DFT results

InAlN2 (R-3m) | DFT-PBEsol (remark: doubtful) | κl,avg (300 K): 11.54 W/(m·K) | 300 K lattice thermal conductivity (LTC) transverse to the c axis: 11.41 W/(m·K) | lattice thermal conductivity parallel to c (300 K): 11.79 W/(m·K) | κl,avg (300 K, no isotope scattering): 11.55 W/(m·K)
ferroselite (FeSe2), -2% uniaxial strain along [001] | PET-OMat-S (machine-learned potential) | κl,avg (300 K): 27.45 W/(m·K) | κl,avg (300 K, no isotope scattering): 32.96 W/(m·K); vs experimental value: unstrained FeSe2 (Pnnm): thermal conductivity 7.96 W/(m K) (polycrystal, 99.7% dense, 300 K, less the electrons' part, laser flash)
ordered AlP0.5As0.5 (P3m1), +1.2% biaxial strain in the (11-20) plane | PET-OMat-S+D3(BJ) (machine-learned potential) | κl,avg (300 K): 46.55 W/(m·K) | 300 K lattice thermal conductivity (LTC) transverse to the c axis: 51.38 W/(m·K) | lattice thermal conductivity parallel to c (300 K): 36.89 W/(m·K) | κl,avg (300 K, no isotope scattering): 46.55 W/(m·K)
zinc-blende AlP, at 0.5 GPa | PET-MAD-S 1.6 (machine-learned potential) | κl,avg (300 K): 118.6 W/(m·K) | κl,avg (300 K, no isotope scattering): 118.6 W/(m·K); vs experimental value: AlP (zincblende, F-43m) at ambient pressure: thermal conductivity 90 W/(m K) (298 K)